E-type ytterbium(III) sulfide | r2SCAN meta-GGA | plasma frequency ω$_{p}$: 0.67 eV | Fermi-surface rms average of v$_{F}$: 1.14 ×10⁵ m/s | ρλ: 192 ×10⁻¹⁶ Ω m² | lowest Drude plasma frequency: 0.47 eV | maximum plasma energy ħω_p: 0.74 eV | ρ$_{0λ}$ along the best axis: 166 ×10⁻¹⁶ Ω m²
monoclinic In$_{7}$Ga$_{3}$Sn$_{2}$ (P2/m, monoclinic), 119Sn Mössbauer spectrum | r2SCAN meta-GGA | chemical isomer shift of tin relative to SnO$_{2}$ or CaSnO$_{3}$: 2.47 mm/s | electric quadrupole splitting at the tin nucleus: -0.63 mm/s | EFG tensor eigenvalue V$_{zz}$ for Sn: 7.47 ×10²¹ V/m² | η of the EFG at Sn: 0.25
tetragonal Y$_{2}$SiTe (P4/mmm, tetragonal) | DFT (PBEsol) | frequency of the lowest Γ-point optical mode (negative values denote imaginary frequencies): 67.37 cm^-1
rock-salt cesium fluoride (Fm$\bar{3}$m, cubic) | GW (G0W0@r2SCAN) | calculated smallest direct gap: 9.45 eV | quasi-particle pole strength at the valence band top: 0.79 | quasiparticle weight at the conduction band minimum: 0.89 | calculated band gap including spin-orbit coupling: 9.04 eV | calculated direct gap E$_{g}$,dir with spin-orbit coupling included: 9.41 eV [experimental value: band gap 9.9 eV]
Sn2PbC (I-42d) | DFT-LDA | formation energy: 0.69 eV per atom
ordered zinc-blende SiGe, In$_{\mathrm{i}}$ migration, q=+1 | HSE06 hybrid DFT (remark: In r2SCAN the search met a form with two or more host atoms on other elements' sites, 1.3 eV under the path's top) | migration energy (E$_{m}$) for three-dimensional transport: 1.59 eV
rhombohedral hydrogen silsesquioxane (R$\bar{3}$, rhombohedral) | r2SCAN+rVV10 | band-gap shift per unit pressure: -84.7 meV/GPa | calculated band-gap deformation potential dE_g/d ln V: 1.14 eV | calculated a$_{V}$ (lowest direct gap): 0.67 eV | bulk modulus B: 13.5 GPa
tetragonal Ti$_{2}$Ag (I4/mmm, tetragonal) | optB88-vdW | volume: 17.1 Å³ per atom
rhombohedral LiPb$_{2}$MnO$_{6}$ (R3, rhombohedral) | r2SCAN meta-GGA | density of electronic states at ε$_{F}$: 0.10 per eV per atom
tetragonal SrCaW$_{2}$O$_{8}$ (I$\bar{4}$, tetragonal) | HSE06 hybrid DFT | formation energy: -2.67 eV per atom
Ca5NpN5 (C2/m) | r2SCAN meta-GGA | electron band mass: 5.60 m₀
monoclinic NbZrS$_{2}$Te$_{2}$ (Cm, monoclinic) | rVV10 | incompressibility: 35 GPa
Ba3Sn2MoO9 (C2/m) | r2SCAN+U | AFM–PM transition temperature T$_{N}$: 8.4 K | MFA critical temperature T$_{c}$: 21 K | Curie–Weiss θ: -23 K | magnon bandwidth W: 5.7 meV | spin-wave velocity along the fastest direction: 4.4 km/s
K2MnF6 (Fm-3m) | r2SCAN meta-GGA | calculated bandgap energy: 3.76 eV
tetragonal MgHfN$_{2}$ (I4$_{1}$/amd, tetragonal) | PET-OMat-S (machine-learned potential) (remark: without LO-TO splitting) | highest phonon wavenumber at q = 0 (without LO–TO splitting): 551 cm^-1
trigonal BaPb$_{2}$S$_{3}$ (P$\bar{3}$m1, trigonal) | GLLB-SC (remark: doubtful) | harmonic mean of the directional hole effective masses: 0.369 m₀
tetragonal RuRh$_{5}$Pd$_{2}$ (I4/mmm, tetragonal) | r2SCAN meta-GGA | intensity reflection coefficient at 450 nm: 76 % | intensity reflection coefficient at 550 nm: 80 % | intensity reflection coefficient at 633 nm: 81 % | intensity reflection coefficient at 650 nm: 81 %
KNbBr6 (F-43m) | r2SCAN+rVV10 | average Bader volume per K atom: 23.3 Å^3 | average Bader volume per Nb atom: 12.0 Å^3 | average Bader volume per Br atom: 37.3 Å^3
monoclinic Rb$_{2}$GdScO$_{4}$ (P2/m, monoclinic) | an estimate of Ce³⁺'s light (PBEsol ΔSCF and a learned potential's force constants, scaled to measurement) | estimated Ce³⁺ 5d→4f emission energy: 1.85 eV
rhombohedral FeCo$_{4}$ (R$\bar{3}$m, rhombohedral) | r2SCAN meta-GGA | real part ε$_{1}$ of the complex permittivity for 633 nm light: -1.9 | imaginary part of the dielectric constant at a wavelength of 633 nm: 13
cubic La$_{3}$Sc$_{5}$O$_{12}$ (Ia$\bar{3}$d, cubic) | r2SCAN meta-GGA | elastic constant C$_{11}$: 231 GPa | elastic constant C$_{12}$: 86.6 GPa | elastic constant C$_{44}$: 57.0 GPa
monoclinic Ba$_{2}$CaSnSe$_{4}$ (P2/m, monoclinic), holes | r2SCAN + spin-orbit coupling | (S²σ/τ)_max at room temperature: 20 ×10¹⁰ W/(m K² s) | (S²σ/τ)_max at T = 600 K: 38 ×10¹⁰ W/(m K² s) | (S²σ/τ)_max at T = 900 K: 42 ×10¹⁰ W/(m K² s)
monoclinic InSbS (C2/m, monoclinic) | HSE06 + spin-orbit coupling | S (undoped, τ ∝ 1/DOS, 900 K): -679 uV/K
tetragonal MgNbCo$_{2}$ (P4/mmm, tetragonal) | r2SCAN meta-GGA | Nb-4d N(E$_{F}$) per eV per Nb atom: 0.35 | Co-3d N(E$_{F}$) per eV per Co atom: 0.35
inverse spinel CuGa2O4 (Imma), (100) surface, ending in half a plane of CuO2 over Ga2O2 | r2SCAN meta-GGA | outward relaxation of surface Cu atoms relative to the slab center: -0.36 Å
cubic Rb$_{3}$SbTe$_{4}$ (I$\bar{4}$3m, cubic) | HSE06 hybrid DFT | volume: 44.5 Å³ per atom
hexagonal AgTiS$_{2}$ (P6$_{3}$/mmc, hexagonal) | r2SCAN meta-GGA | spectral position of the reflectivity minimum: 430 nm | dip reflectivity R$_{dip}$: 21 %
Na3PaNp2S6 (C2/m) | r2SCAN meta-GGA | average Bader volume per Na atom: 9.4 Å^3 | average Bader volume per Pa atom: 20.9 Å^3 | average Bader volume per Np atom: 21.4 Å^3 | average Bader volume per S atom: 32.1 Å^3
GdHO (F-43m) | r2SCAN meta-GGA | ratio of bulk to shear moduli (K/G): 1.72 | compressional wave velocity: 5.50 km/s | transverse speed of sound: 3.15 km/s | average acoustic velocity: 3.50 km/s | Debye temp.: 444 K | glass limit of κ$_{lat}$: 1.2 W/(m K)
trigonal KInS$_{2}$ (P3m1, trigonal) | rSCAN (remark: doubtful: it includes the strain energy of another functional's geometry) | formation energy: -1.02 eV per atom
monoclinic CsGdP$_{4}$O$_{12}$ (P2$_{1}$/c, monoclinic) | r2SCAN meta-GGA | number of 5p electrons per cesium atom in filled states: 6.0 | centre of gravity of the occupied Cs 5p states with respect to the top of the valence band: -5.41 eV | number of 5d electrons per gadolinium atom in filled states: 1.1 | centre of gravity of the occupied Gd 5d states with respect to the top of the valence band: -3.44 eV | number of 4f electrons per gadolinium atom in filled states: 7.0 | centre of gravity of the occupied Gd 4f states with respect to the top of the valence band: -1.83 eV
cubic SrCaAgGe (F$\bar{4}$3m, cubic) | r2SCAN meta-GGA | CIE L*: 77 | color coordinate a*: 5 | b*: -2 | chroma (C*$_{ab}$): 5